First-principles data

HSE06 + SOC run on cubic CdO2 (space group Pa-3), electrons finished: S at carrier concentration 1e+18 cm⁻³ and T = 600 K = -766 μV/K, S at carrier concentration 1e+19 cm⁻³ and T = 600 K = -568 μV/K, S at carrier concentration 1e+20 cm⁻³ and T = 600 K = -368 μV/K, S at carrier concentration 1e+21 cm⁻³ and T = 600 K = -162 μV/K
r2SCAN run on rubidium copper oxide RbCuO (space group I4/mmm), neutral Cu monovacancy, Cu-rich chemical potentials finished: defect formation energy without geometry optimisation = 1.82 eV, total magnetic moment change ΔM = 1 Bohr magnetons
r²SCAN+rVV10 run on C8H18Cl6N10P6 (space group P-1) finished: E_hull = 158 meV per atom, cohesive energy of the solid = 4.13 eV per atom, volumetric mass density = 1.97 g/cm^3
r2SCAN run on intermetallic Nb13Pd3 (space group R-3m), (21-31) slab finished: E_surf = 2.47 J/m^2
r2SCAN run on barium calcium zinc oxide BaCaZnO3 (space group Cmcm) (remark: elastically unstable) finished: second-order elastic constant C11 = 182 GPa, second-order elastic constant C12 = 56.4 GPa, second-order elastic constant C13 = 50.9 GPa, second-order elastic constant C22 = 151 GPa, second-order elastic constant C23 = 22.7 GPa, second-order elastic constant C33 = 80.7 GPa
HSEsol+SOC run on InSeO3F (space group P2_1/m) finished: computed electronic band gap = 4.53 eV
r2SCAN run on Al4B6O15 (space group R3) finished: ordinary index of refraction n_o (E ⊥ c) = 1.587, refractive index n_c (E ∥ c) = 1.647
PET-OMat-S+D3(BJ) (machine-learned potential) run on chalcopyrite zinc tin arsenide, [001] axis strained uniaxially by -0.8% finished: lowest zone-center optical phonon frequency (negative if imaginary) = 51.24 cm-1
r²SCAN+rVV10 run on silver copper chloride Ag3CuCl4 (space group I-42m) finished: in-plane electron effective mass m*_ab = 0.27 m_0, electron mass parallel to the c-axis = 0.33 m_0
r2SCAN run on CsFeSe2 (space group C2/c) finished: volumetric mass density = 4.33 g/cm^3, decomposition energy (negative if stable) = -64 meV per atom, cohesive energy of the solid = 3.59 eV per atom
r2SCAN run on intermetallic BaSrLa2Ir (space group P4/mmm) finished: Ir 5d orbital occupancy per atom = 8.1, occupied Ir 5d band centre relative to E_F = -2.59 eV
HSE06 run on dysprosium orthoferrite (space group Pnma) (remark: 4f levels left out) finished: computed minimum direct band gap = 3.64 eV; vs experiment: DyFeO3 (Pnma): band gap 2.1 eV (nanostructure)
r²SCAN+rVV10 run on titanium tin sulfide TiSnS4 (space group P2/m) finished: mean atomic volume = 21.4 Å^3/atom
r2SCAN run on calcium lanthanum silicide Ca3La2Si4 (space group P2_1/c), (100) slab, Si-terminated, with La beneath finished: electron work function = 4.42 eV
r²SCAN+rVV10 run on CuInSn2Se5 (space group Cmc21) finished: Cu-3d N(E_F) per eV per Cu atom = 0.57, In-5s N(E_F) per eV per In atom = 0.043, In-5p N(E_F) per eV per In atom = 0.074, Sn-5s N(E_F) per eV per Sn atom = 0.18, Sn-5p N(E_F) per eV per Sn atom = 0.11, Se-4p N(E_F) per eV per Se atom = 0.41
r²SCAN + SOC run on Ag2HgGeTeSe3 (space group Cm) (remark: The undoped crystal's own electrons and holes change the coefficient by 10 μV/K or more up to 10¹⁹ per cm³ at 300 K, up to 10²⁰ at 600 K and up to 10²⁰ at 900 K, and the second set's often at heavier doping and lower temperature too. Those values, of which some even have their sign reversed, hang on the gap, and on giving electrons and holes the same relaxation time. r2SCAN usually makes a gap too narrow. HSE06 gives these bands a gap of 0.35 eV) finished: relaxation-time-normalized electrical conductivity of the undoped crystal along its most conductive axis at 300 K = 1.0 ×10¹⁸ per Ω m s, relaxation-time-normalized electrical conductivity of the undoped crystal along its most conductive axis at 600 K = 2.9 ×10¹⁸ per Ω m s, relaxation-time-normalized electrical conductivity of the undoped crystal along its most conductive axis at 900 K = 5.3 ×10¹⁸ per Ω m s, σ/τ (no doping, second principal direction, T = 300 K) = 0.43 ×10¹⁸ per Ω m s, σ/τ (no doping, second principal direction, T = 600 K) = 1.5 ×10¹⁸ per Ω m s, σ/τ (no doping, second principal direction, T = 900 K) = 3.1 ×10¹⁸ per Ω m s
r2SCAN run on Sn2Si5C (space group Cm), (010) slab, slab thickness = 5.8 Å finished: DOS near E_F (about ±0.2 eV) = 0.231 states/eV per atom
derived from AMSET without the carriers' screening of phonons (r²SCAN's bands fitted to HSE06's, with spin-orbit coupling), and from the phonons' Boltzmann equation (r²SCAN+rVV10) run on V2O5 (space group P4/n), temperature: 900, bands: hse06, carriers: electrons, doping: 19 finished: figure of merit zT at 900 K and optimal electron doping, with κ_l scaled from its 300 K value = 0.26
r2SCAN run on SrCaAu2Zn2 (space group P-3m1) finished: Au 5d orbital occupancy per atom = 9.8, occupied Au 5d band centre relative to E_F = -4.80 eV, Zn 3d orbital occupancy per atom = 10, occupied Zn 3d band centre relative to E_F = -7.54 eV
r2SCAN run on CuAl35As36 (space group P-3m1) finished: mean atomic volume = 18.0 Å^3/atom
r²SCAN+rVV10 run on amorphous Ge-Se-As (34 at.% Se and 25 at.% As, balance Ge) (remark: a learned potential made the glass; this method failed its lab check; its conductivities tend to be low) finished: Allen–Feldman thermal conductivity κ_AF at T = 600 K = 0.209 W/(m·K)
r²SCAN+rVV10 with HSE06 band edges run on AgMg (110) bonded to MgSiN2 (100) finished: Schottky barrier height for electrons = 3.32 eV
r2SCAN run on Ag2Al6AsP3S4 (space group P2/m) finished: mean atomic volume = 21.4 Å^3/atom
r2SCAN run on CaNiGe2 (space group Immm) finished: Fermi-level density of states = 0.34 per eV per atom
r²SCAN+rVV10 run on KPb2YI8 (space group P2/m) finished: average atomic basin volume of potassium from Bader analysis = 21.6 Å³, average atomic basin volume of lead from Bader analysis = 27.4 Å³, average atomic basin volume of yttrium from Bader analysis = 16.1 Å³, average atomic basin volume of iodine from Bader analysis = 53.0 Å³
r2SCAN run on intermetallic Yb3Zn11 (space group Immm) finished: average atomic basin volume of ytterbium from Bader analysis = 16.5 Å³, average atomic basin volume of zinc from Bader analysis = 17.7 Å³
r²SCAN+U shifted to the HSE06 gap run on Sr5Ca3Mn5Ti3O24 (space group P1) finished: computed onset energy in excess of the band gap E_g = 0.28 eV, direct-transition absorption onset at α = 10 × 10⁴ cm⁻¹ = 2.79 eV, linear absorption coefficient (direct transitions, 589 nm) = 0.012 per μm, η_max of an ideal 0.5 μm thick solar cell (direct transitions only) = 14.2 %
r2SCAN run on Heusler ScPd2Pb, Bi-for-Pb substitution, 12.5% Bi substitution finished: DOS near E_F (about ±0.4 eV) = 0.452 states/eV per atom
r2SCAN run on strontium magnesium tungsten nitride SrMg2WN4 (space group Pmn2_1), absolute temperature 600 K finished: ω at 50% κ_ph accumulation (100 nm grains) = 66 cm-1, ω at 90% κ_ph accumulation (100 nm grains) = 236 cm-1
DD-RSH-CAM run on wolframite-type indium niobate, Nb antisite on the In site finished: zero-phonon line (ZPL) for hole capture at q = +1 = 4.10 eV, lattice relaxation energy for hole capture by the +1 charge state = 1.06 eV, average phonon energy for hole capture in charge state +1 = 86 meV, lower bound on the Huang–Rhys factor S for hole capture in charge state +1 = 12.4, classical nonradiative hole-trapping barrier (defect charge +1 before capture) = 2.17 eV, free-to-bound emission peak (radiative hole capture, initial q = +1) = 3.04 eV
PET-OMat-S (machine-learned potential) run on Sc2HfZr3Zn6 (space group I4mm), +2% biaxial strain in the (001) plane finished: mean atomic volume = 18.8 Å^3/atom
a fit to the RPA's screening (on r²SCAN's bands) run on Sr2TeF2 (space group I4/mmm) finished: screening parameter μ = 1.25 Å⁻¹